First-principles data

DFT-r2SCAN gives Mn2CrHf2N5 [C2/m] a formation energy from the elements of -1.2 eV atom⁻¹.
r²SCAN+rVV10 gives AcSn<sub>2</sub>Br<sub>7</sub> (actinium tin bromide) [P2<sub>1</sub>/m] a crystallographic density D<sub>x</sub> of 5.39 g/cm3, an energy relative to the most stable decomposition products of 11 meV per atom and a cohesive energy (E<sub>coh</sub>) of 3.56 eV atom⁻¹.
r²SCAN+U gives Ba<sub>2</sub>MnSbO<sub>6</sub> [R-3m] a formation energy from the elements of -2.5 eV atom⁻¹.
Measurements on HfRu (Pm-3m) find a volume of 16.77 Å³/atom (diffraction). DFT-r2SCAN gives B2 HfRu a cell volume per atom of 17 Å³ per atom.
DFT-r2SCAN predicts that KNaTe (potassium sodium telluride) [P6<sub>3</sub>mc] has a net magnetic moment μ of 0.0 μ_B/atom.
In the lab, NaInSe2 (R-3m) shows a volume of 23.79 Å³/atom (diffraction). PET-OMAD-S (machine-learned potential) predicts that NaInSe<sub>2</sub> (sodium indium selenide) [R-3m] has a cell volume per atom of 24 Å³ per atom.
DFT (LDA) predicts that ordered In<sub>0.5</sub>Ga<sub>0.5</sub>P<sub>0.5</sub>As<sub>0.5</sub> [R3m] has a formation energy from the elements of -0.3 eV atom⁻¹.
r²SCAN+U predicts that a (01-12)-oriented surface of NiMnF<sub>6</sub> (nickel manganese fluoride) [R-3] has a surface ionisation energy of 9.6 eV.
DFT-r2SCAN predicts that Mn<sub>3</sub>ReO<sub>6</sub> (manganese rhenium oxide) [Pc] has a formation energy from the elements of -1.8 eV atom⁻¹.
PBE+D3(BJ) gives an atomically thin sheet of ordered Mg<sub>0.5</sub>Zn<sub>0.5</sub>Cl<sub>2</sub> [C2/m] (N = 2 layers) a cleavage energy of 0.2 J m⁻².
DFT-PBE gives ordered Mg<sub>0.375</sub>Zn<sub>0.625</sub>O [Imm2] (ε<sub>biax</sub> = +1.5% in the (010) plane) an electron band mass of 0.25 m_0.
r²SCAN+rVV10 predicts that Hf2Ir2BiAs [P-4m2] has a net magnetic moment μ of 0.0 μ_B/atom.